DFT results

TlSr(CO3)2 (C2/c) was studied in r2SCAN, where its wavelength of the reflectance dip equals 540 nm and its reflectance at the dip equals 5 %.
Sb₂₁As₂₀In₁₄Se₄₅ glass was studied in r2SCAN with HSE06's shift (remark: a learned potential made the glass), where its real part of the refractive index at 1550 nm equals 3.618.
Within HISS, La2Zr2O7 (Fd-3m) (-2% biaxial strain in the (001) plane) (remark: doubtful) is found to have a harmonic average of the effective mass of holes over crystal directions of 0.816 mₑ.
Experimentally, WSe2 (monolayer, P63/mmc) has a hole mass of 0.45 m_e (monolayer, temperature dependence of Shubnikov-de Haas oscillation amplitude). Within GFN1-xTB (tight binding), tungsten(IV) selenide (WSe₂) (P-6m2) (+1.8% shear strain between [11-20] and [1-100]) is found to have a harmonic average of the effective mass of holes over crystal directions of 0.917 mₑ, a strain energy E_s of 1.508 meV/atom and a shear component of the stress tensor of 1.382 GPa.
intermetallic MnNiIr₆ (P4/mmm) was studied in r2SCAN, where its wavelength of the reflectance dip equals 690 nm and its reflectance at the dip equals 69 %.
Within HISS, Cs2SeI4 (I4/mmm) (on the lattice of Cs2TeI4) is found to have a lowest zone-center optical phonon frequency (negative if imaginary) of 19.21 cm^-1.
Within r2SCAN shifted to the HSE06 gap, the cesium bismuth oxide CsBiO₂ (C2/c) is found to have an index of refraction along b at a wavelength of 589 nm of 1.93, a 589 nm index of refraction with vibration direction approximately normal to (100) of 1.98 and a n(589 nm) at 5° from c of 2.11.
intermetallic YNi₄Ga₆ (P-6m2) was studied in r2SCAN, where its Y 4d orbital occupancy per atom equals 2.1, its centroid of the occupied Y 4d PDOS (E_F = 0) equals -2.75 eV, its Ni 3d orbital occupancy per atom equals 8.9, its centroid of the occupied Ni 3d PDOS (E_F = 0) equals -2.09 eV, its Ga 4s orbital occupancy per atom equals 1.1 and its centroid of the occupied Ga 4s PDOS (E_F = 0) equals -6.84 eV.